[DFT-r2SCAN] TlLaO2 (space group R3m, no. 160): enthalpy of formation = -2.44 eV per atom
[PBE force theorem] Rb2Mn3SnAs4 (space group Cm, no. 8), transition: Néel: θ_CW (magnetic force theorem) = -1565 K
[DFT-PBEsol] K2TlGaTe4 (space group I-42m, no. 121): enthalpy of formation = -0.58 eV per atom
[DFT-r2SCAN] LaCu5Si3 (space group Cmcm, no. 63): density = 6.58 g/cm3, cohesive energy = 4.51 eV per atom, Fermi-level density of states = 0.37 per eV per atom
[r2SCAN+D4] TeOF2 (space group Pca21): magnetic moment = 0.00 μB/atom
[PBEsol+DMFT at 600 K, paramagnetic] Li5Ni2NbO8 (space group P2, no. 3), double counting: following, kelvin: 600: band gap of the paramagnetic state from DMFT = 1.2 eV, largest long-time local moment (z component, paramagnetic DMFT) = 1.8 Bohr magnetons, largest equal-time local moment along one axis in DMFT = 1.88 Bohr magnetons
[DFT-PBEsol] YTaO4 (space group I-4m2, no. 119): calculated band gap = 2.53 eV [lab value: YTaO4 (phase not stated): optical gap = 5.0 eV (luminescence excitation spectrum)]
[HSE06@PBE] H2CdO2 (space group P-3m1), +2% biaxial strain in the (0001) plane, other dimensions held: calculated smallest direct gap = 3.586 eV
[revTPSS] Sn3STe2 (space group P-3m1, no. 164): volume = 28.9 Å³/atom
[DFT-r2SCAN] NaLiGd2O4 (space group P21, no. 4): enthalpy of formation = -2.99 eV per atom
[DFT-HSE06] Ba3ZnTa2O9 (space group P-3m1): calculated smallest direct band-gap energy E_g,dir = 5.21 eV, density = 7.94 g/cm3, ΔE vs. competing phases = -32 meV per atom [lab value: density = 7.944 g/cm³ (hexagonal perovskite, ceramic, X-ray density)]
[r2SCAN, of the electrons alone, at long wavelengths] LiSbS2 (space group C2/c, no. 15): birefringence δ = 0.791, refractive index = 3.266
[DFT-PBE] YUO4 (space group Fddd, no. 70): calculated smallest direct band-gap energy E_g,dir = 0.17 eV
[PBE0@PBE] Ge2N2O (space group Cmc21): calculated band gap = 5.11 eV
[DFT-PBEsol] tetragonal YC2: cell parameter a = 3.625 Å, c = 6.149 Å, density = 4.643 g/cm3, nearest-neighbor distance averaged over all atoms = 1.675 Å, shortest C–neighbor distance in the first coordination shell = 1.300 Å, maximum first-shell bond length around carbon = 1.300 Å [lab value: a = 3.661, c = 6.173 Å, density = 4.58 g/cm³ (X-ray density)]
[revPBE] Ag2CaO2 (space group C2/c, no. 15): calculated smallest direct gap = 1.370 eV
[DFT-r2SCAN] KAuSb (space group Cmcm, no. 63): enthalpy of formation = -0.46 eV per atom
[r2SCAN, of the electrons alone, at long wavelengths] zircon-type LuVO4 (space group I41/amd, no. 141): refractive index = 2.035, birefringence δ = 0.179
[DFT (LDA)] CaCl2 (space group Fm-3m, no. 225): calculated band gap = 4.46 eV [lab value: CaCl2 (Pnnm): band gap = 10.5 eV (single crystal, XPS and quantum yield)]
[PET-OMAD-S (machine-learned potential)] MoW2 (space group I4/mmm, no. 139): B_0 = 285 GPa
[WC] CaZnAsI (space group Pmm2, no. 25) (remark: without LO-TO splitting): highest phonon wavenumber at q = 0 (without LO–TO splitting) = 303 cm^-1
[DFT-HSE06] UO2(SeO3) (space group P21/m, no. 11): calculated band gap = 4.13 eV
[DFT-r2SCAN] Zr4MoSi3 (space group I4/mcm, no. 140): magnetic moment = 0.00 μB/atom
[r2SCAN+U] Na4CuNi3O8 (space group C2/m, no. 12) (remark: the magnetic order is undecided): maximum magnetic moment on an individual atom = 0.99 Bohr magnetons, magnetization = 0.07 T, lowest energy among non-FM spin configurations, referenced to FM = -3 meV per magnetic atom
[DFT-r2SCAN] KIO2F2 (space group P-421m, no. 113): density = 3.69 g/cm3, ΔE vs. competing phases = 10 meV per atom, cohesive energy = 3.13 eV per atom
[optB86b-vdW] CrVO4-type InPO4 (space group Cmcm): volume = 12.2 Å³/atom [lab value: volume = 11.75 Å³/atom (diffraction)]
[DFT-r2SCAN] NaBiO2 (space group R-3m, no. 166): calculated band gap = 1.30 eV
[DFT-PBE] NbReS4, sheet: E_vac − E_CBM = 4.34 eV
[rev-vdW-DF2] Zr2C (space group P-3m1, no. 164): calculated band gap = 0.00 eV
[DFT-PBEsol] half-Heusler HfNiSn (space group F-43m, no. 216): B_0 = 139 GPa
[DFT-r2SCAN] YMg3Al5Si3N12 (space group P1, no. 1): max. k_t² = 8.6 %, maximum longitudinal piezoelectric strain coefficient = 7.6 pC/N, maximum longitudinal piezoelectric constant e_33 = 1.75 C m⁻², maximum effective transverse piezoelectric coefficient e31,f = 1.38 C m⁻², maximum longitudinal piezoelectric voltage coefficient = 62.9 mV m/N, largest ratio of the squared effective piezoelectric coefficient e31,f to the absolute permittivity = 17.0 GPa
[r2SCAN+rVV10] CdI2-type GeI2: enthalpy of formation = -0.31 eV per atom [lab value: formation enthalpy = -92 kJ/mol (298 K)]